Computed values

Task: estimate the anisotropic Eliashberg theory in r2SCAN result for ReZn (P-6m2).
Answer: r2SCAN superconducting critical temperature from the anisotropic Eliashberg equations 4.5 K

Q: What does DFT-r2SCAN give for HoGa₃ (R-3m)?
A: The atomic volume is 19 Å^3/atom.
Experiment gives HoGa3 (Pm-3m) a volume of 18.99 Å³/atom (diffraction).

Task: estimate the DFT-r2SCAN result for W3MoB2 (Cmmm) (no spin).
Answer: formation energy per atom -0.3 eV/atom

Q: What does DFT-r2SCAN give for tetragonal Rh₂MnSb?
A: The net magnetization is 1.1 Bohr magnetons per atom.

Task: estimate the DFT-r2SCAN result for Ca₅Sb₂As₆ (C2/m).
Answer: net magnetization 0.0 Bohr magnetons per atom

Q: What does GW (G0W0@PBEsol) give for antifluorite Li2Se (Fm-3m) (+1% biaxial strain in the (001) plane)?
A: The theoretical direct gap Eg,dir is 4.928 eV.

Task: estimate the r2SCAN+rVV10 result for KNa2Cu3Te3 (P63/mmc).
Answer: crystallographic density Dx 4.91 g/cm3, E_compound − E_competing phases 28 meV per atom and cohesive energy of the solid 3.18 eV/atom

Task: estimate the DFT-PBEsol result for LaScTa₂O₈ (Cm).
Answer: formation energy per atom -3.2 eV/atom

Task: estimate the DFT-PBEsol result for TiO2 (P42/nmc) (on the lattice of HfO2).
Answer: wavenumber of the lowest-lying optical phonon at the Brillouin zone centre (negative if imaginary) -123.8 cm-1, direction-averaged optical dielectric constant 8.714, n_avg (long-wavelength limit, mean over directions) 2.952 and Δn (ne − no) -0.582
In experiments on unstrained TiO2 (anatase, I41/amd), the refractive index is 2.55 (visible). In experiments on unstrained TiO2 (rutile, P42/mnm), the electronic permittivity is 7.37 (weighted mean over directions) and the size of the birefringence is 0.287 (mean value).

Task: estimate the DFT-r2SCAN result for Ca₂SiO₄ (P6₃mc).
Answer: crystallographic density Dx 2.97 g/cm3, E_compound − E_competing phases 239 meV per atom and cohesive energy of the solid 5.97 eV/atom
In experiments on it, the density is 3.053 g/cm³ (α, single crystal, single-crystal diffraction).

Task: estimate the DFT-r2SCAN result for BaAlBO₄ (P6₃).
Answer: crystallographic density Dx 4.46 g/cm3, E_compound − E_competing phases 29 meV per atom and cohesive energy of the solid 6.40 eV/atom

Task: estimate the vdW-DF-C09 result for HfSiC₂ (P-4m2).
Answer: atomic volume 13 Å^3/atom

Q: What does vdW-DF-cx give for Ba₂SrI₆ (P-62m)?
A: The formation energy per atom is -1.8 eV/atom.

Task: estimate the DFT-r2SCAN result for SrLu₂S₄ (Pnma).
Answer: atomic volume 23 Å^3/atom

Q: What does r2SCAN+rVV10 give for La3PbO (Pm-3m)?
A: The net magnetization is 0.0 Bohr magnetons per atom.

Task: estimate the r2SCAN+U result for CsCr2F6 (C2/m).
Answer: crystallographic density Dx 4.04 g/cm3 and E_compound − E_competing phases -2 meV per atom

Task: estimate the linear response in PBEsol result for IrGaGe (Cm).
Answer: EPC constant λ 0.57

Q: What does DFT (LDA) give for a sheet of SnCuO2 (P4mm) (4 layers) (remark: doubtful: it includes the strain energy of another functional's geometry)?
A: The energy of cleavage is 0.5 J/m^2.

Q: What does DFT-r2SCAN give for LiScF₄ (P2/c)?
A: The B0 is 51 GPa.

Q: What does r2SCAN+U give for FeMo₂O₄ (I4₁/amd)?
A: The energy advantage of parallel spin alignment over the best alternative arrangement is -167 meV per magnetic atom.

Q: What does r2SCAN+U give for BaMnO₂Cl (Cmcm)?
A: The maximum magnetic moment on an individual atom is 3.22 μ_B, the magnetic polarization J is 0.00 T and the energy advantage of parallel spin alignment over the best alternative arrangement is -44.5 meV per magnetic atom.

Q: What does DFT-r2SCAN give for AsSeI (P3m1) (gap: own, wavelength: 589, thickness: 500)?
A: The theoretical absorption onset relative to the band gap is 0.04 eV, the theoretical Kane energy parameter of the lowest vertical band-to-band transition is 2.14 eV, the difference in optical absorption threshold between polarizations is 0.00 eV, the absorption coefficient at 589 nm is 33.58 per μm, the theoretical maximum solar cell efficiency for a film 500 nm thick is 30.9 % and the refractive index at 589 nm is 4.81.

Task: estimate the r2SCAN+rVV10 result for YMnB (P4/nmm) (remark: the magnetic order is undecided).
Answer: net magnetization 0.7 Bohr magnetons per atom

Q: What does DFT-r2SCAN give for UAl3 (Pm-3m)?
A: The atomic volume is 20 Å^3/atom.
In experiments on it, the volume is 19.23 Å³/atom (diffraction).

Task: estimate the r2SCANh result for MnCl (R-3m).
Answer: theoretical energy gap 2.4 eV

Q: What does DFT-PBEsol give for HfZrTiN₃ (I4mm)?
A: The wavenumber of the lowest-lying optical phonon at the Brillouin zone centre (negative if imaginary) is 145.5 cm-1.

Task: estimate the DFT-HSE06 result for CaMg₂N₂ (P-3m1).
Answer: theoretical smallest direct gap 3.30 eV
When it is measured, the band gap is 3.2 eV (trigonal P-3m1, powder, 300 K, diffuse reflectance).

Task: estimate the PET-OMat-S (machine-learned potential) result for ScCu (Pm-3m) (on the lattice of YCu) (remark: without LO-TO splitting).
Answer: highest Γ-point phonon frequency 119 cm-1

Task: estimate the PET-MAD-S 1.6+D3(BJ) (machine-learned potential) result for a two-dimensional crystal of WMoS₂Te₂ (Cm) (1 layer).
Answer: energy of cleavage 0.5 J/m^2

Task: estimate the band alignment in G0W0 (on r2SCAN's bands) result for the (001) surface of tetragonal BiOBr (P4/nmm).
Answer: surface G0W0 ionization potential 8.34 eV and electron affinity χ of the lowest-energy surface from G_0W_0 4.83 eV
As measured, BiOBr (P4/nmm) has a surface ionisation energy of 5.94 eV (as-prepared powder, UPS).

Task: estimate the r2SCAN+D4 result for 1T-PtS₂.
Answer: energy per unit area required to peel a layer from the bulk 19.5 meV Å⁻²

Task: estimate the DFT-r2SCAN result for Na₇Pd₃As₂ (P-3m1).
Answer: imaginary part of the interband dielectric function averaged over 800–2500 nm 13.3, volume-normalized absorption cross-section of a small spherical particle in water, averaged over λ = 700–1350 nm 13.4 μm² per μm³ and volume-normalized absorption cross-section of a small spherical particle in water, averaged over λ = 400–700 nm 39.2 μm² per μm³